DFT results

DFT-r2SCAN run on Zr4N (Cmce) finished: average interband ε₂ between 800 and 2500 nm = 38
DFT-PBEsol run on PtK2Sb2 (Cmcm, #63) finished: lowest optical phonon frequency at Γ (imaginary shown as negative) = 25.06 cm-1
r2SCAN+rVV10 run on ZnBaCl4 (Pnna, #52), temperature: 300 K finished: frequency at which the normalised accumulated lattice thermal conductivity reaches 50% = 27 cm-1, frequency at which the normalised accumulated lattice thermal conductivity reaches 90% = 94 cm-1
r2SCAN+SOC run on Ca4Te2SeS (P2/m) finished: intrinsic σ/τ at 900 K = 0.00039 ×10¹⁸ per Ω m s
DFT-r2SCAN run on ZnCu6Si (P-6m2, #187) finished: shear modulus of elasticity = 51.5 GPa, elastic modulus = 139 GPa, Poisson's ratio ν = 0.35, calculated density = 8.41 g/cm3, bulk modulus = 159 GPa, universal anisotropy factor A_U = 0.40
r2SCAN+rVV10 with HSE06 band edges run on In2Li2SiSe6 (Cc, #9), Sm incorporated on the In sublattice, at (0.34, 0.07, 0.01), Wyckoff 4a finished: FWHM at 300 K of the luminescence from electron capture by a centre of charge +1 = 0.49 eV
DD-RSH-CAM run on ZnB4O7 (Cmcm, #63), Ge incorporated on the B sublattice (site 1 of 2), 1 out of 16 finished: theoretical largest energy gap near the Fermi level = 4.169 eV, theoretical HOMO-LUMO gap = 3.749 eV, net spin magnetisation per cell = 1 Bohr magnetons, highest spin moment of any atom = 0.395 Bohr magnetons
r2SCAN+U run on Fe2B2O5 (P-1) finished: elastic tensor component C44 = 53.5 GPa, elastic tensor component C55 = 42.8 GPa, elastic tensor component C66 = 38.7 GPa, elastic tensor component C14 = -3.9 GPa, elastic tensor component C15 = 13.1 GPa, elastic tensor component C16 = -7.3 GPa
r2SCAN+U run on MnMg3O4 (R-3m, #166) finished: maximum local magnetic moment = 4.23 Bohr magnetons, magnetisation μ_0M = 0.00 T, energetic preference for ferromagnetism over the lowest-lying alternative ordering = -52 meV per magnetic atom
DSH run on Ga2O3 (Pbcn) finished: theoretical band gap = 5.41 eV [measured: Ga2O3 (β, monoclinic): band gap = 4.6 eV (direct, approximate)]
DFT-HSE06 run on cassiterite (SnO2), oxygen divacancy (remark: v_O–v_O(+4) may not be converged) finished: spin magnetic moment in the +4 charge state = 0 Bohr magnetons
r2SCAN+rVV10 run on CsCuHfTe3 (Cmcm), (130) surface finished: surface energy per unit area = 0.40 J/m²
DFT-HSE06 run on ordered Ge0.5Si0.5C (P-4m2, #115), (001) biaxial strain, ε = -1.2% finished: theoretical minimum direct band gap = 2.723 eV
DFT-r2SCAN run on La5P4S (Immm, #71) finished: temperature coefficient of resistivity at 300 K = 0.38 % per K, volume resistivity at 77 K = 3.3 μΩ-cm, electrical resistivity ρ at 300 K of a 8 nm wire oriented along the most favourable of the three axes = 53 μΩ-cm, current-weighted carrier mean free path ℓ (300 K) = 14 nm, Drude scattering time τ at 300 K = 21 fs, κ_e (Wiedemann–Franz, 300 K) = 28 W/m·K
HSEsol run on YSI, Se substituting for S in a sheet, 1 in 12 finished: electron affinity = 3.61 eV
DFT-r2SCAN run on CuPt2Sr4 (R-3m, #166) finished: shear modulus of elasticity = 17.0 GPa, elastic modulus = 44.6 GPa, Poisson's ratio ν = 0.31, calculated density = 6.70 g/cm3, bulk modulus = 40.2 GPa, universal anisotropy factor A_U = 0.61
r2SCAN+U+rVV10 run on PbFe2I8 (C2/m) finished: ΔH_f = -0.35 eV atom⁻¹
r2SCAN+rVV10 with dielectric-dependent hybrid r2SCAN band edges run on I-42d ZnGeAs2(100) on F-43m BeTe(100), lattice match 2 (remark: not checked against measurements) finished: valence band step from BeTe to ZnGeAs2 = 0.21 eV, conduction band step from BeTe to ZnGeAs2 = -1.53 eV
DFT-r2SCAN run on YbLiP4O12 (C2/c, #15), temperature: 300 K finished: lattice contribution to the thermal conductivity parallel to a = 2.2 W/m·K, lattice thermal conductivity κ_l in the b direction = 2.0 W/m·K, lattice part of the thermal conductivity along c = 1.9 W/m·K
DFT-PBEsol run on BiGd2O2 (I4/mmm, #139), (001) biaxial strain, ε = +2% (remark: without LO-TO splitting) finished: highest-frequency Γ mode without LO–TO splitting = 480 cm-1
DFT-r2SCAN run on LaPtGaN (P4/nmm) finished: electronic density of states N(E_F) with SO coupling = 0.29 per eV per atom
r2SCAN+rVV10 run on Cs5HBr4 (I4/mmm) finished: ΔH_f = -1.65 eV atom⁻¹
DFT-r2SCAN run on AmCrS3 (Pnma, #62) finished: Cr 3d partial density of states at the Fermi level per eV per Cr atom = 0.25, Am 6d partial density of states at the Fermi level per eV per Am atom = 0.12, Am 5f partial density of states at the Fermi level per eV per Am atom = 2.53, S 3p partial density of states at the Fermi level per eV per S atom = 0.30
DFT-HSE06 run on β-NaS finished: atomic volume = 22.2 Å³ per atom [measured: NaS (R-3m): volume = 26.23 Å³/atom (diffraction)]